Simulation summary

Task: estimate the DFT (PBEsol) result for Sc2AgGa in P4/mmm (remark: without LO-TO splitting).
Answer: top zone-centre optical mode 220 cm-1

Q: What does r2SCAN meta-GGA give for BaSbO3 in R-3, No. 148 (remark: has imaginary modes; without LO-TO splitting)?
A: The top zone-centre optical mode is 606 cm-1.
When BaSbO3 (breathing-distorted cubic perovskite, Fm-3m) is measured, the highest zone-centre phonon is 672 cm⁻¹ (powder, Raman scattering).